Computed values

| Crystal | Space group | Case | Functional | Remark | Result | experiment |
|---|---|---|---|---|---|---|
| AlB2-type ScB₂ | - | +1.6% biaxial strain in the (10-10) plane | DFT-PBEsol | doubtful; without LO-TO splitting | ω_max(Γ) 771 cm^-1 | - |
| orthorhombic Ti₂NbMoN₄ | Cmmm | - | PET-MAD-S 1.6 (machine-learned potential) | - | VRH shear modulus G 108.8 GPa; Hill Young's modulus E_H 288.0 GPa; polycrystalline Poisson's ratio ν (Hill average) 0.323; speed of sound (longitudinal, polycrystalline) 7.655 km/s; polycrystalline transverse sound velocity 3.916 km/s; θ_D from elastic constants 607.0 K | - |
| SiO₂ (framework type CAN) at T = 440 K and p = 8 bar | - | - | PBE-D3(BJ) | - | ΔE vs. quartz 10.4 kJ/mol per T | - |
| cubic LiAcH₃ | Pm-3m | - | DFT-r2SCAN | - | net spin moment 0.05 μB per atom | - |
| rutile GeO₂ | P4₂/mnm | at 4 GPa | PET-OMAD-S (machine-learned potential) | - | elastic stiffness c44 152.2 GPa; polycrystalline Poisson's ratio ν (Hill average) 0.287; speed of sound (longitudinal, polycrystalline) 8.088 km/s; polycrystalline transverse sound velocity 4.420 km/s; θ_D from elastic constants 699.0 K | GeO2 (P42/mnm) at ambient pressure: C44 = 161.5 GPa (single crystal, ultrasonics); GeO2 (rutile, P42/mnm) at ambient pressure: longitudinal speed of sound = 8.56 km/s (298 K), transverse speed of sound = 4.9 km/s (298 K), Debye temperature = 773.3 K (293 K, from elastic constants, Hill average of single-crystal elastic constants, ultrasonic pulse); GeO2 (tetragonal, P42/mnm) at ambient pressure: Poisson's ratio = 0.26 (isotropic average) |
| tetragonal Na₂Li₄S₃ | I4/mmm | - | r2SCAN+rVV10 | - | density 1.89 g cm⁻³; energy relative to competing phases 2 meV/atom; crystal binding energy relative to isolated atoms 3.44 eV per atom | - |
| ilmenite-type NaMnCl₃ | - | - | DFT-PBE | - | atomic volume 24.0 A^3/atom | volume = 23.36 Å³/atom (diffraction) |
| monoclinic Pb₂UO₅ | C2/c | - | DFT-r2SCAN | - | density 9.09 g cm⁻³; energy relative to competing phases 17 meV/atom; crystal binding energy relative to isolated atoms 5.47 eV per atom | - |
| Cu2SeTe | P-6m2 | - | DFT-PBEsol | - | atomic volume 18.1 A^3/atom | - |
| monoclinic Li₂ZnGeO₄ | Pc | - | r2SCAN+rVV10 | - | density 4.21 g cm⁻³; energy relative to competing phases -21 meV/atom; crystal binding energy relative to isolated atoms 4.62 eV per atom | - |
| monoclinic HfZrSe₃S₃ | Pm | - | r2SCAN+rVV10 | - | frequency of the lowest-lying optic mode at the zone centre 39 cm^-1; highest phonon frequency at Γ with the non-analytical term correction 415 cm^-1 | - |
| rhombohedral RuPo₂ | R3 | - | r2SCAN+rVV10 | - | atomic volume 27.4 A^3/atom | - |
| tetragonal ordered InP₀.₅As₀.₅ | P-4m2 | +2.4% shear strain between [110] and [001] | mBJ | - | calculated E_g^dir 1.026 eV | - |
| Cs2FeAuF6 | Fm-3m | - | r2SCAN+U | - | density 5.95 g cm⁻³; energy relative to competing phases 125 meV/atom | - |
| tetragonal ZrTa₂ | I4/mmm | +3% uniaxial strain along [001], other dimensions held | DFT-PBEsol | - | lowest zone-center optical phonon frequency (negative if imaginary) 131.8 cm^-1 | - |
| epsilon-TaN | P-62m | at 3 GPa | DFT (LDA) | - | atomic volume 10.9 A^3/atom | TaN (P-62m) at ambient pressure: volume = 11.34 Å³/atom (diffraction) |
| cubic ScRu₃C | Pm-3m | - | DFT-PBEsol | doubtful | near-Fermi-level density of states (DOS, window half-width ≈ 0.4 eV) 0.705 states/eV per atom | - |
| tetragonal FeCoRh₃Sn | I4/mmm | - | DFT-r2SCAN | - | largest site-resolved magnetic moment 3.49 μ_B; μ_0M_s 1.01 T; abs(P(E_F)) 53 %; energy gain of the FM state over the most stable alternative spin configuration 6 meV per magnetic atom | - |
| Co2IrGa2 | P2/m | - | DFT (LDA) | - | calculated band gap 0.00 eV | - |
| ScAlN2 | R-3m | (11-20) surface, 4.6 Å film | SCAN | - | surface electron affinity 3.63 eV | - |
| monoclinic Na₃BiMg₂O₆ | C2/m | - | DFT-r2SCAN | - | K_0 97 GPa | - |
| GaP | - | +2.4% biaxial strain in the (001) plane, other dimensions held | DFT-PBE | doubtful | ε_s 13.9 | unstrained GaP (cubic, F-43m): static permittivity = 11.11 |
| FeSe | - | 2D form, +0.5% biaxial strain in its plane | DFT (LDA) | doubtful | lowest zone-center optical phonon frequency (negative if imaginary) 150.1 cm^-1 | - |
| MnCoSi | P-62m | - | DFT-r2SCAN | - | density 6.66 g cm⁻³; energy relative to competing phases 11 meV/atom; crystal binding energy relative to isolated atoms 4.66 eV per atom; DOS(E_F) 0.38 per eV per atom | - |